Calculated properties

Calculations on BaMnSbSe4 (space group Pnnm) with r2SCAN yield a heat of formation of -1.05 eV atom⁻¹.
Calculations on LaZrCu₂Sb₂ (space group P3̄m1) with BEEF-vdW yield a heat of formation of -0.56 eV atom⁻¹.
With r2SCAN, we obtain for TiFePb (space group P6₃/mmc) (remark: not the ground state; doubtful: it includes the strain energy of another functional's geometry) a heat of formation of 0.19 eV atom⁻¹.
With PBEsol, we obtain for FeGaAl (space group Pmmm) a heat of formation of -0.28 eV atom⁻¹.
Calculations on NbCr5 (space group Cmmm) with SevenNet-l3i5 (machine-learned potential) yield a heat of formation of 0.12 eV atom⁻¹.
With r2SCAN, we obtain for Ba2HfTiS6 (space group Fm-3m) a heat of formation of -2.00 eV atom⁻¹.
With r2SCAN, we obtain for Sc6RhO12 (space group R-3) a heat of formation of -3.13 eV atom⁻¹.
Calculations on Ca₂Ga₃Si (space group Cm) with r2SCAN+D3(BJ) yield a heat of formation of -0.52 eV atom⁻¹.
Calculations on TiNb₂Ru₅Al₂ (space group P4/mmm) with SOGGA yield a heat of formation of -0.55 eV atom⁻¹.
With r2SCAN, we obtain for BaAuScS3 (space group P21/m) a heat of formation of -1.71 eV atom⁻¹.
Calculations on InGaSiSe₂ (space group P3m1) with r2SCAN+rVV10 yield a heat of formation of -0.52 eV atom⁻¹.
With r2SCAN+D3, we obtain for rock salt AgBr (space group Fm3̄m) a heat of formation of -0.43 eV atom⁻¹. In the lab, AgBr (Fm-3m) shows a formation enthalpy of -23.9 kcal/mol (298 K).
With r2SCAN, we obtain for Ag₄SnSe₅ (space group I4/m) a heat of formation of -0.19 eV atom⁻¹.
Calculations on Hf₅CoSn₃ (space group P6₃/mcm) with r2SCAN yield a heat of formation of -0.41 eV atom⁻¹.
With r2SCAN, we obtain for TbMgNi (space group Cmcm) a heat of formation of -0.31 eV atom⁻¹.
With r2SCAN+rVV10, we obtain for Tl₂InPaSe₄ (space group P2/m) a heat of formation of -0.91 eV atom⁻¹.
With MS-B86bl, we obtain for Cu₃In (space group P6₃/mmc) (remark: doubtful: it includes the strain energy of another functional's geometry) a heat of formation of -0.01 eV atom⁻¹.
Calculations on Hf₂ZrTaTi₈ (space group C2/m) with AM05 (remark: doubtful: it includes the strain energy of another functional's geometry) yield a heat of formation of 0.04 eV atom⁻¹.
Calculations on LaPuO₅ (space group C2/c) with r2SCAN+U yield a heat of formation of -2.88 eV atom⁻¹.
With r2SCAN, we obtain for ordered Cs₀.₅Na₀.₅B₅O₉H₂ (space group Pc) a heat of formation of -2.33 eV atom⁻¹.
Calculations on MgSc4Ir2 (space group R-3m) with rMS-RPBEl yield a heat of formation of -0.59 eV atom⁻¹.
Calculations on CaPdAs (space group P6̄m2) with LDA (remark: doubtful: it includes the strain energy of another functional's geometry) yield a heat of formation of -0.99 eV atom⁻¹.
Calculations on hexagonal La2O2S (space group P-3m1) with optB88-vdW yield a heat of formation of -3.41 eV atom⁻¹. Measurements on it find a formation enthalpy of -1724 kJ/mol (powder, average of compiled experimental values).
Calculations on GaAl₃P₃N (space group Amm2) with r2SCAN+SOC yield a heat of formation of -0.61 eV atom⁻¹.
With PBE0, we obtain for paraelectric SbSI (space group Pnma) a heat of formation of -0.34 eV atom⁻¹. In the lab, SbSI (phase not stated) shows a formation enthalpy of -25.4 kcal/mol (vapour pressure measurement).
Calculations on AuAg₅Zn₆ (space group Cmmm) with PBEsol yield a heat of formation of -0.10 eV atom⁻¹.
Calculations on ScZrGe (space group P4/nmm) with r2SCAN yield a heat of formation of -0.75 eV atom⁻¹.
Calculations on Sc4GaS3 (space group Cmmm) with r2SCAN yield a heat of formation of -1.73 eV atom⁻¹.
Calculations on Cs₂PbF₆ (space group P3̄m1) with HSE06 yield a heat of formation of -2.50 eV atom⁻¹.
With r2SCAN, we obtain for Ti₈PdAu₃ (space group P4/mmm) a heat of formation of -0.39 eV atom⁻¹.
Calculations on Y₄CrGa₁₂ (space group Im3̄m) with r2SCAN yield a heat of formation of -0.54 eV atom⁻¹.
Calculations on Ca2MgPt4Ge3 (space group P-4m2) with MS-B86bl yield a heat of formation of -0.84 eV atom⁻¹.